DFT-HSE06 predicts that tunisite (NaCa2Al4(CO3)4(OH)8Cl) has a calculated band gap of 7.22 eV. DFT-HSE06 predicts that the Rb2ZrCl4Br2(101) surface in I4/m, No. 87 (thickness t = 6.0 Å) has a calculated band gap of 4.69 eV. In the lab, bulk Rb2ZrCl4Br2 (alloy, Fm-3m) shows an optical gap of 3.78 eV (optical band gap). mBEEF predicts that C8H4N2Se2 in P21/c, No. 14 (at a pressure of 0.5 GPa) has a calculated band gap of 3.12 eV. DFT-HSE06 gives Mg2CdZnSe4 in P-42m, No. 111 a calculated band gap of 2.65 eV.